Simulation summary

Q: What does a calculation of effective masses (r2SCAN on HSE06's structure, without spin-orbit coupling) give for rhombohedral MgCN2 [R-3m]?
A: The mean hole mass is 1.59 mₑ, the density-of-states mass of the electrons is 2.22 mₑ, the electron mass in the lightest direction is 0.76 mₑ, the electron mass in the heaviest direction is 1.08 mₑ, the electrons' distance to the next band at their edge is 3.38 eV and the density-of-states mass of the holes is 3.29 mₑ.

Task: estimate the r2SCAN+rVV10, averaged at 300 K result for Na4CuAuSb2 [Pnnm].
Answer: mean hole mass 0.49 mₑ

Task: estimate the r2SCAN+rVV10, averaged at 300 K result for trigonal BaCd3Te4 [P3_121].
Answer: mean hole mass 1.46 mₑ

Task: estimate the r2SCAN, averaged at 300 K result for monoclinic Na2MgSnS4 [P2/m].
Answer: mean hole mass 1.17 mₑ

Q: What does r2SCAN+rVV10, averaged at 300 K give for monoclinic MnSbSe2Cl [C2/m]?
A: The mean hole mass is 0.71 mₑ.

Q: What does r2SCAN, averaged at 300 K give for Cd2B2O5 [P-1]?
A: The mean hole mass is 5.01 mₑ.

Q: What does r2SCAN+rVV10, averaged at 300 K give for rhombohedral Tl3SeI [R-3]?
A: The mean hole mass is 0.44 mₑ.

Q: What does r2SCAN, averaged at 300 K give for trigonal CaIn2P2 [P-3m1]?
A: The mean hole mass is 0.27 mₑ.

Q: What does r2SCAN+rVV10, averaged at 300 K give for monoclinic ordered ZrNI0.5Cl0.5 [P2/m]?
A: The mean hole mass is 1.64 mₑ.

Task: estimate the r2SCAN+rVV10, averaged at 300 K result for HgAl2S4 [I-4].
Answer: mean hole mass 2.32 mₑ

Task: estimate the r2SCAN+rVV10, averaged at 300 K result for hexagonal SrGa2P2 [P6_3/mmc].
Answer: mean hole mass 0.18 mₑ

Task: estimate the r2SCAN+U+rVV10, averaged at 300 K result for MgMnBr4 [R-3m].
Answer: mean hole mass 2.33 mₑ

Q: What does r2SCAN, averaged at 300 K give for tetragonal RbLiO [P4/nmm]?
A: The mean hole mass is 3.33 mₑ.

Task: estimate the r2SCAN+rVV10, averaged at 300 K result for orthorhombic GeS [Pnma].
Answer: mean hole mass 1.04 mₑ
Experimentally, GeS (Pnma) has a hole mass of 2.44 m_e (orthorhombic layered, along c, 77 K, ARPES).

Task: estimate the r2SCAN+rVV10, averaged at 300 K result for trigonal In5Se5Br3 [P3m1].
Answer: mean hole mass 3.38 mₑ

Q: What does r2SCAN+rVV10, averaged at 300 K give for rhombohedral TiGeO3 [R-3]?
A: The mean hole mass is 0.62 mₑ.

Q: What does r2SCAN, averaged at 300 K give for orthorhombic Si2ON2 [Cmc2_1]?
A: The mean hole mass is 2.93 mₑ.

Task: estimate the r2SCAN+rVV10, averaged at 300 K result for monoclinic ordered In0.25Ga0.75Se [Pm].
Answer: mean hole mass 0.36 mₑ

Task: estimate the r2SCAN+rVV10, averaged at 300 K result for trigonal Si3As2PCl3 [P31m].
Answer: mean hole mass 0.60 mₑ

Task: estimate the r2SCAN+rVV10, averaged at 300 K result for monoclinic ThSe2Cl2 [C2/m].
Answer: mean hole mass 1.32 mₑ

Q: What does r2SCAN, averaged at 300 K give for monoclinic Sr2HfSnO6 [P2_1/m]?
A: The mean hole mass is 3.18 mₑ.

Task: estimate the r2SCAN+D4, averaged at 300 K result for monoclinic YCuTe2 [P2_1/m].
Answer: mean hole mass 0.36 mₑ

Task: estimate the a calculation of effective masses (r2SCAN on HSE06's structure, without spin-orbit coupling) result for orthorhombic Ga3SbSe2Br2 [Imm2].
Answer: mean hole mass 0.32 mₑ, density-of-states mass of the electrons 0.55 mₑ, electron mass in the lightest direction 0.18 mₑ, electron mass in the heaviest direction 2.00 mₑ, electrons' distance to the next band at their edge 0.94 eV and density-of-states mass of the holes 1.19 mₑ

Task: estimate the r2SCAN, averaged at 300 K result for rhombohedral KBiS2 [R-3m].
Answer: mean hole mass 1.781 mₑ